Computed values

the RPA on parting layers (on PBE's orbitals, with r²SCAN+D4's spacing and relaxation) run on Lu(OH)₃ (space group Pm) finished: exfoliation energy in the random phase approximation = 37.9 meV/Å²
MS2 run on cubic Rb₂S, -1.6% biaxial strain in the (001) plane finished: computed smallest valence-to-conduction band gap at the same k-point = 2.842 eV
DFT (r2SCAN) run on Tl₂AgAuS₂ (space group C2/c) finished: formation energy from the elements = -0.30 eV per atom
PBEsol, from the Fermi surface run on La₃Si₃F₂ (space group Cmcm) finished: average plasma frequency ω_p = 2.27 eV
DFT (r2SCAN) run on Li₃TaS₄ (space group Pmn2₁) finished: computed direct gap E_g^dir = 3.32 eV
DFT (PBE) run on MgCr₂O₇ (space group P4₂/m) finished: ρ = 1.24 g/cm³, formation energy ΔE_cp relative to the most competing phases = 30 meV atom⁻¹, energy of cohesion = 5.09 eV per atom
DFT (PBEsol) run on AlP3N4 (space group P-43m) finished: frequency of the lowest Γ-point optical mode (negative values denote imaginary frequencies) = -625.7 cm⁻¹
r²SCAN+rVV10 run on Ba₃GeBr₂ (space group Immm) finished: volume = 38.5 Å³/atom
DFT (r2SCAN) run on Ta₃Al (space group P6₃/mmc) finished: volume = 17.6 Å³/atom
r²SCAN+U run on Y2CuTiO6 (space group P21/m) finished: net magnetization = 0.00 Bohr magnetons per atom
DFT (r2SCAN) run on Y₂In₃Sn₃ (space group Pmmm) finished: ρ = 7.21 g/cm³, formation energy ΔE_cp relative to the most competing phases = 26 meV atom⁻¹, energy of cohesion = 3.63 eV per atom, density of states at the Fermi energy = 0.43 per eV per atom
PBE+D3(BJ) run on SnO₂ (space group P3̄m1) finished: hole conductivity effective mass (directional harmonic mean) = 2.250 m0, G_VRH = 35.18 GPa, Hill Young's modulus E_H = 88.76 GPa, c11 = 285.7 GPa, c12 = 85.14 GPa, c13 = 13.99 GPa; vs experiment: SnO2 (P42/mnm): shear modulus = 101.8 GPa (single crystal, average of measured elastic constants), Young's modulus = 263 GPa (298 K)
r²SCAN+rVV10 run on Bi₂Pd₂Pt₇Te₆ (space group R3m) finished: net magnetization = 0.00 Bohr magnetons per atom
r²SCAN+rVV10 run on Na₃MnO₄F₂ (space group C2) finished: ρ = 2.69 g/cm³, energy of cohesion = 4.01 eV per atom
DFT (r2SCAN) run on CaCu₂S₂ (space group P3̄m1) finished: bulk modulus = 83 GPa
r²SCAN+rVV10 run on Ca₃Ga₂As₄ (space group C2/c) finished: computed direct gap E_g^dir = 1.05 eV